First-principles data

Within r²SCAN, cubic Cr$_3$IrN in Pm$\bar{3}$m, cubic is found to have a calculated band gap of 0.00 eV.
tetragonal HfIr$_3$Ga$_2$ in P4/mmm, tetragonal was studied in r²SCAN, where its calculated band gap equals 0.00 eV.
monoclinic KCaAsS$_4$ in P2$_1$/m, monoclinic was studied in HSE06, where its calculated band gap equals 3.00 eV.
NH4LuP2O7 in P2_1/c, no. 14 was studied in HSE06, where its calculated band gap equals 6.96 eV.
TiCuGe2 in P4/nmm was studied in r²SCAN, where its calculated band gap equals 0.00 eV.
Within PBEsol, PtNiCu2Al6 in P3m1 (+1% biaxial strain in the (0001) plane, other dimensions held) is found to have a calculated band gap of 0.00 eV.
Within HSE06, orthorhombic CsBaZnF$_6$ in Imma, orthorhombic is found to have a calculated band gap of 1.65 eV.
rhombohedral Sc$_2$Ir$_3$In$_2$ in R3m, rhombohedral was studied in HSE06, where its calculated band gap equals 0.00 eV.
Within MS0, C4F12P2 in P-1 (at 1 GPa) is found to have a calculated band gap of 4.49 eV.
Within HSE06, monoclinic CaAl$_2$O$_4$ in P2$_1$/c, monoclinic is found to have a calculated band gap of 6.27 eV.
rhombohedral BaB$_2$PbO$_6$ in R$\bar{3}$, rhombohedral (+1% biaxial strain in the (10-10) plane) was studied in PBEsol, where its calculated band gap equals 1.94 eV.
hexagonal BaLaCu$_4$ in P6/mmm, hexagonal (on the lattice of BaLaZn4) was studied in HSE12s, where its calculated band gap equals 0.00 eV.
pyrochlore Gd$_2$Sn$_2$O$_7$ (+5.4% shear strain between [110] and [001]) was studied in HSE06, where its calculated band gap equals 4.42 eV. As measured, unstrained Gd2Sn2O7 (Fd-3m) has a band gap of 4.9 eV (experimental value quoted from Pei et al.).
monoclinic Ac$_5$Zr$_2$O$_{12}$ in C2/m, monoclinic was studied in HSE06, where its calculated band gap equals 0.00 eV.
Within r²SCAN+D3(BJ)-ATM, ScRuZn5 in P4/mmm is found to have a calculated band gap of 0.00 eV.
monoclinic Mg$_6$S$_5$ in C2/m, monoclinic was studied in PBEsol, where its calculated band gap equals 1.16 eV.
Within HSE06, tetragonal RbKS in P4/nmm, tetragonal is found to have a calculated band gap of 3.11 eV.
rhombohedral H$_4$MnSb$_3$NS$_6$ in R3, rhombohedral was studied in PBEsol, where its calculated band gap equals 0.56 eV.
Within HSE06, orthorhombic NaPtAlO$_4$ in Imma, orthorhombic is found to have a calculated band gap of 1.93 eV.
Within HSE06, KGd2CuSe4 in Cmcm is found to have a calculated band gap of 1.66 eV.
orthorhombic In$_2$VBr$_4$ in Pbam, orthorhombic was studied in HSE06, where its calculated band gap equals 1.42 eV.
orthorhombic SrTcO$_3$ in Imma, orthorhombic was studied in r²SCAN, where its calculated band gap equals 1.38 eV.
The (110) surface of NbMo2 in I4/mmm (11.2 Å film) was studied in r²SCAN, where its calculated band gap equals 0.00 eV.
A randomly substituted solid solution of YNb$_{0.35}$Ta$_{0.65}$O$_4$ in C2/c, monoclinic was studied in HSE06, where its calculated band gap equals 5.35 eV.